Experimentally, HoGa2 (P6/mmm) has a volume of 20.51 Å³/atom (diffraction). We ran DFT (r2SCAN) on hexagonal HoGa2 (space group P6/mmm) and found that its volume is 20.4 Å³/atom.